Calculated properties

formula; symmetry; case; theory; remark; result; observed
CuZnBi; -; sheet; r2SCAN meta-GGA; -; work function 4.0 eV; -
NbW2Al; #141; -; DFT (PBEsol); -; "isotropic aggregate V_P 4.859 km s⁻¹; transverse elastic wave velocity in the polycrystal 2.193 km s⁻¹; Debye characteristic temperature from elastic data 293.0 K"; -
MgTaTeO6; P-31c; -; r2SCAN meta-GGA; -; electronic density of states at the Fermi level N(E_F) 0.069 per eV per atom; -
C5H3ClCuNS(10-1) surface; #14; H-terminated, with SCl, H and C beneath, from the bulk band edges; HSE06 hybrid DFT; -; surface ionisation energy 5.1 eV; -
C17H16N2; #2; -; r²SCAN+rVV10 shifted to the HSE06 gap; -; "real part of the refractive index at 589 nm with the electric field 42° off the a axis 1.68; index of refraction at 589 nm along a principal axis tilted 44° from b 1.88; refractive index at 589 nm at 40° to the c axis 1.98"; -
R-3m RbLaS2 (10-14) on F-43m BeSe (110); -; -; r²SCAN+rVV10; -; "work of separation W_sep 0.35 J m-2; smallest cross-interface atomic separation 2.05 Å; potential step due to the interface dipole -0.94 eV"; -
NiGaAl4; I41/amd; -; r2SCAN meta-GGA; -; "asymmetry parameter of the electric field gradient at Al 0.82; absolute value of eQV_zz/h at the aluminum nucleus 7.26 MHz; highest nuclear quadrupole resonance frequency of aluminum 1.98 MHz"; -
MgNiRuSn; F-43m; -; r2SCAN meta-GGA; -; mean atomic volume 15 Å³ per atom; -
Y2Cu12Al5; R-3m; -; r2SCAN meta-GGA; -; "interband part of Im ε(ω) at a photon energy of 3 eV 10; interband part of Im ε(ω) at a photon energy of 5 eV 6.1"; -
chalcopyrite CdGeP2; -; +4.5% biaxial strain parallel to (001), zero out-of-plane strain; DFT-LDA; doubtful: the gap is so narrow that the bands may be crossed or inverted; computed minimum vertical band gap 0.077 eV; unstrained CdGeP2 (I-42d): band gap 1.8 eV
HfPd5; #65; -; r2SCAN meta-GGA; metallic, and in good metals electrons carry most of the heat; "electronic heat conductivity λ_e at 300 K by the Wiedemann–Franz–Lorenz law 110 W/mK; K/μ 2.51; longitudinal speed of sound 4.73 km s⁻¹; transverse elastic wave velocity v_t 2.41 km s⁻¹; average elastic wave velocity v_m 2.70 km s⁻¹; Debye temperature T_D 322 K; κ_min 0.85 W/mK"; -
Ti3SiCN; #164; -; DFT (PBEsol); -; density of electronic states g(E) within roughly 0.4 eV on either side of the Fermi level 0.335 states/eV per atom; -
pachnolite (NaCaAlF6·H2O); -; -; r2SCAN meta-GGA; -; "hole effective mass along the b axis 6.6 m_e; hole effective mass at 8° from the normal to the ab plane 12 m_e"; -
Mg3CdSe4; Pmn21; -; r²SCAN+rVV10; -; "elastic shear modulus 16 GPa; Young's modulus E 43 GPa"; -
K2NiRh2Se6; C2/m; -; r2SCAN meta-GGA; -; "DOS effective mass m_d* of the conduction band 1.8 m_e; effective density of states in the conduction band at 300 K 6e+19 cm^-3; energy separation to the next conduction band 0.18 eV; m_h 3.9 m_e; valence-band density-of-states effective mass 8.8 m_e; VB effective density of states at 300 K 6.5e+20 cm^-3"; -
La7GeN5; #63; -; r2SCAN meta-GGA; -; "plasma frequency 2.48 eV; root mean square (RMS) electron velocity on the Fermi surface 3.96 ×10⁵ m/s; ρ·λ 34.0 ×10⁻¹⁶ Ω m²; minimum plasma energy ħω_p 1.23 eV; ħω_p (max) 3.14 eV; product of resistivity and electron mean free path along the most favourable axis 21.7 ×10⁻¹⁶ Ω m²"; -
P63/mmc Zr (0001) on Fm-3m PbS (111); -; -; r²SCAN+rVV10; this method failed a lab check: work of separation; work of separation W_sep 2.88 J m-2; -
HfZr2Ni4P4; #6; -; r2SCAN meta-GGA; -; "Hf 5d partial density of states at the Fermi level per eV per Hf atom 0.25; Zr 4d partial density of states at the Fermi level per eV per Zr atom 0.37; Ni 3d partial density of states at the Fermi level per eV per Ni atom 0.22; P 3p partial density of states at the Fermi level per eV per P atom 0.082"; -
scheelite-type LiLuF4; -; -; BLYP; -; "elastic stiffness constant C33 151 GPa; elastic stiffness constant C44 37.5 GPa; elastic stiffness constant C66 26.1 GPa"; -
LaPrCr2O8; #119; -; r²SCAN+U; -; M_tot (excl. 4f) 0.00 μB per formula unit; -
Na2In2GeSe6; Cc; -; r²SCAN+rVV10; -; "mean Bader effective charge Q_B of Na 0.86 e; mean Bader effective charge Q_B of In 1.16 e; mean Bader effective charge Q_B of Ge 1.04 e; mean Bader effective charge Q_B of Se -0.85 e"; -
WPt4; #87; -; PET-OMat-S (machine-learned potential); -; "shear modulus (VRH average) 96.41 GPa; Young's modulus (Voigt–Reuss–Hill average) 257.6 GPa; elastic stiffness constant C11 366.6 GPa; elastic stiffness constant C12 190.7 GPa; elastic stiffness constant C13 222.1 GPa; elastic stiffness constant C33 353.4 GPa"; -
NaGaSnP2; #160; -; HSE06 hybrid DFT; -; mean atomic volume 23 Å³ per atom; -
Hf2Nb2C3; C2/m; -; r2SCAN meta-GGA; -; "absolute value of eQV_zz/h at the niobium nucleus 83.2 MHz; highest nuclear quadrupole resonance frequency of niobium 13.7 MHz"; -